Within r2SCAN+rVV10, Y3H2 [P63/mmc] is found to have a cell volume per atom of 20.5 A^3/atom. CrCu₂O₂ [P3̄m1] was studied in r2SCAN+rVV10 (remark: not the ground state), where its cell volume per atom equals 11.0 A^3/atom. Within r2SCAN, O₈Pb₆Sn [Fm3̄m] is found to have a cell volume per atom of 18.1 A^3/atom. When Al2CaO4 (P21/c) is measured, the volume is 12.73 Å³/atom (diffraction). Within r2SCAN0, CF-type Al₂CaO₄ is found to have a cell volume per atom of 9.2 A^3/atom. Measurements on unstrained Nb2O5 (C2/m) find a volume of 14.64 Å³/atom (diffraction). Within r2SCAN, R-Nb2O5 [C2/m] (-2% uniaxial strain along [001]) is found to have a cell volume per atom of 13.8 A^3/atom. Ge₅Si [P3m1] (-0.8% uniaxial strain along [0001]) was studied in PET-OMat-S (machine-learned potential), where its cell volume per atom equals 23.1 A^3/atom. CrF₆Na [P1̄] was studied in r2SCAN+U, where its cell volume per atom equals 13.6 A^3/atom. CuIr₂Zr [P4/mmm] was studied in r2SCAN, where its cell volume per atom equals 15.1 A^3/atom. Within HISS, ordered Sn₀.₁Ge₀.₉ [I4̄m2] is found to have a cell volume per atom of 23.5 A^3/atom. Co₂MnZn₃ [Cmmm] (+1% biaxial strain in the (001) plane) was studied in MACE-MPA-0 (machine-learned potential), where its cell volume per atom equals 12.8 A^3/atom. Experimentally, AuB2 (P6/mmm) has a volume of 10.02 Å³/atom (diffraction). Within PET-OMat-S (machine-learned potential), AuB₂ [P6/mmm] is found to have a cell volume per atom of 10.9 A^3/atom. As measured, unstrained SnO (P4/nmm) has a volume of 17.48 Å³/atom (diffraction). α-SnO [P4/nmm] (-2% uniaxial strain along [110]) was studied in rVV10, where its cell volume per atom equals 18.5 A^3/atom.